crystal & space group & system & functional & remark & result & experiment \\
\hline
IK$_3$Li$_2$O$_6$ & No. 12 & - & r2SCAN meta-GGA & - & occupation n_3p per K atom 6.0; DOS-weighted average of E − E$_{VBM}$ over occupied K 3p states -12.02 eV; occupation n_5p per I atom 1.4; DOS-weighted average of E − E$_{VBM}$ over occupied I 5p states -5.49 eV; occupation n_2p per O atom 5.1; DOS-weighted average of E − E$_{VBM}$ over occupied O 2p states -1.82 eV & - \\
Sr3BiP & P21/c & - & r²SCAN+rVV10 & - & hole mass along the b-axis 0.77 mₑ; hole mass 5° off the c-axis 2.4 mₑ; hole eff. mass (5° from bc-plane normal) 6.9 mₑ & - \\
Ba$_6$Ni$_5$O$_{15}$ & No. 155 & - & DFT-LDA & - & maximum site-projected spin moment 1.438 Bohr magnetons & - \\
Ba$_3$CaZn$_8$ & No. 156 & - & r2SCAN meta-GGA & - & calcium electric field gradient (V$_{zz}$) -0.01 ×10²¹ V/m² & - \\
TlLuTe2 & R-3m & Mg on Lu's site & HSE06 hybrid DFT & - & (0/−) level relative to the valence band maximum 0.00 eV; (0/−) level's depth below the conduction band minimum 0.96 eV & - \\
Ba4BiSbO & I4mm & at 600 K & r²SCAN+rVV10 & - & upper cut-off frequency enclosing 50% of the integrated spectral thermal conductivity κ(ω) for 100 nm grains 36 cm^-1; upper cut-off frequency enclosing 90% of the integrated spectral thermal conductivity κ(ω) for 100 nm grains 132 cm^-1 & - \\
AlC$_3$Ti$_4$ & No. 194 & temperature: 1600 & PET-MAD, by classical dynamics at 300 K & - & α$_L$(300 K) from MD with a universal MLIP 7.6 ppm/K & - \\
Rb3Ag2MgBr9 & P-3m1 & - & r²SCAN+rVV10 & - & imaginary part of the interband dielectric function at 3 eV 0.04; imaginary part of the interband dielectric function at 5 eV 0.61 & - \\
Ti$_3$Ge(101) (I-4)/BaTiSi$_3$O$_9$(11-20) (P-6c2) stack & - & - & r²SCAN+rVV10 with HSE06 band edges & this method failed a lab check: a barrier's change between two metals on one substrate & Schottky barrier Φ$_n$ 0.59 eV; Schottky barrier Φ$_p$ 4.48 eV & - \\
Ag4CuAuV2Te8 & I-4m2 & - & BEEF-vdW & - & median optical transition energy E$_{med}$ 2.652 eV & - \\
calcium dihydrogen pyrophosphate & No. 15 & - & r2SCAN meta-GGA & - & electron polaron coupling constant α 2.77; electron polaron binding energy E$_p$ 195 meV; electron polaron mass 0.93 mₑ; mean longitudinal optical phonon energy 68 meV & - \\
CoNi7B8 & Cmm2 & - & r2SCAN meta-GGA & - & modulus of elasticity in shear 129 GPa; E 335 GPa & - \\
GaSiTi$_4$ & No. 124 & - & r2SCAN meta-GGA & - & magnetic moment 0.00 μ_B/atom & - \\
α-trilithium hexahydroaluminate(01-12) slab & - & LiH$_2$ termination above Li & r2SCAN meta-GGA & - & change in distance of the outermost H atoms from the slab midplane on relaxation -0.04 angstrom; change in distance of the outermost Li atoms from the slab midplane on relaxation -0.35 angstrom & - \\
SiS2-type beryllium dibromide & - & - & revTPSS & it relaxed far from the starting structure & formation enthalpy -1.08 eV atom⁻¹ & formation enthalpy -88.4 kcal/mol (298 K) \\
Cr$_3$Na$_3$S$_8$Sn & No. 166 & - & r2SCAN meta-GGA & - & average Bader volume of Na 9.2 Å^3; average Bader volume of Cr 9.8 Å^3; average Bader volume of Sn 14.1 Å^3; average Bader volume of S 27.5 Å^3 & - \\
BaIn$_2$O$_4$ & No. 14 & - & r2SCAN meta-GGA & - & atomic volume 14.8 Å^3/atom & volume 14.68 Å³/atom (diffraction) \\
amorphous Ge$_{14}$Se$_{36}$S$_{50}$ (at.%) & - & - & r²SCAN+rVV10 & a learned potential made the glass & specific heat capacity in the harmonic approximation at 100 K 0.267 J/g·K; specific heat capacity in the harmonic approximation at 150 K 0.334 J/g·K; specific heat capacity in the harmonic approximation at 200 K 0.374 J/g·K; specific heat capacity in the harmonic approximation at 250 K 0.399 J/g·K; specific heat capacity in the harmonic approximation at 300 K 0.414 J/g·K; specific heat capacity in the harmonic approximation at 400 K 0.431 J/g·K & - \\
AlNbPt & No. 194 & - & r2SCAN meta-GGA & - & atomic volume 15.8 Å^3/atom & - \\
AsBSi$_2$ & No. 122 & evaluated at temperature T = 600 K & r2SCAN meta-GGA & - & size of cubic forces relative to harmonic forces in per cent for classical thermal motion 18; percentage contribution of four-phonon processes to the scattering of heat-carrying phonons 10; off-diagonal contribution to lattice thermal conductivity in percent 1 & - \\
Mg$_2$Ni$_3$O$_8$ & No. 12 & - & r²SCAN+U & - & elastic tensor component C$_{44}$ 107 GPa; elastic tensor component C$_{55}$ 55.8 GPa; elastic tensor component C$_{66}$ 39.4 GPa; elastic tensor component C$_{15}$ 18.5 GPa; elastic tensor component C$_{25}$ -12.0 GPa; elastic tensor component C$_{35}$ -59.2 GPa & - \\
amorphous silicon boron zirconium oxynitride (B/(Si+B+Zr) = 0.35, Zr/(Si+B+Zr) = 0.11, N/(N+O) = 0.11) & - & - & r2SCAN meta-GGA & a learned potential made the glass & static dielectric constant ε$_0$ 5.456 & - \\
AlFeHfNi & No. 216 & - & r2SCAN meta-GGA & - & bandgap calculated with spin–orbit coupling (SOC) 0.00 eV & - \\
amorphous Al$_{0.57}$Hf$_{0.43}$O$_{1.59}$N$_{0.084}$ & - & - & r²SCAN with HSE06's shift & a learned potential made the glass & calculated Tauc optical gap 5.248 eV; n at 633 nm 1.915 & - \\
SiYZn & No. 109 & - & r2SCAN meta-GGA & - & volume-specific absorption cross-section σ$_{abs}$/V of a small sphere in H₂O (400–700 nm) 14 μm²/μm³; volume-specific absorption cross-section σ$_{abs}$/V of a small sphere in H₂O (700–1350 nm) 8.2 μm²/μm³ & - \\
La$_3$O$_6$V & No. 36 & evaluated at temperature T = 300 K & r²SCAN+U & - & wavenumber below which vibrational modes carry 50% of the heat current 46 cm^-1; wavenumber below which vibrational modes carry 90% of the heat current 147 cm^-1 & - \\
AsErOZn & No. 129 & evaluated at temperature T = 600 K & r2SCAN meta-GGA & - & upper cut-off frequency enclosing 50% of the integrated spectral thermal conductivity κ(ω) for 100 nm grains 75 cm^-1; upper cut-off frequency enclosing 90% of the integrated spectral thermal conductivity κ(ω) for 100 nm grains 425 cm^-1 & - \\
BiSbTe$_3$ & No. 11 & - & PBE0 & - & calculated band gap 1.44 eV & - \\
Ba2PuTaO6 & C2/m & - & r²SCAN shifted to the HSE06 gap & - & calculated onset energy in excess of the band gap E$_g$ 0.10 eV; threshold energy for direct absorption of 10 per micrometer 2.84 eV; direct contribution to the absorption coefficient at 589 nm 0.00 per μm; ideal solar cell efficiency for a 0.5 μm thick absorber with direct absorption only 9.5 % & - \\
Nb$_3$Si$_2$Sn$_2$Ti & No. 164 & P-3m1 ordering, 20% unlike pairs & DFT (PBEsol) & - & density of states within about 0.4 eV of the Fermi energy 0.528 states/eV per atom; shear modulus (VRH average) 56.57 GPa; modulus of elasticity (Hill average) 148.5 GPa; maximum phonon frequency at Γ (simulation cell) 431.0 cm^-1; energy difference ΔE with respect to the P3m1 ordered configuration 0.452 meV/atom; Hill-averaged Poisson ratio 0.312 & - \\
Nb2RhGa3 & P63/mmc & - & r2SCAN meta-GGA & - & unscreened Drude plasma energy 3.12 eV; lowest principal unscreened plasma frequency 2.91 eV; lowest plasmon energy ħω_pl 18.82 eV; solar absorptance α$_s$ (opaque) 43 %; T$_{lum}$ (film thickness 10 nm) 22 %; spectral width of the hyperbolic regime 0.00 eV & - \\
Cs$_2$F$_5$OV & No. 107 & - & r2SCAN meta-GGA & - & E_above_hull 0.0 meV/atom; cohesive energy 4.55 eV atom⁻¹; density 3.91 g cm⁻³ & - \\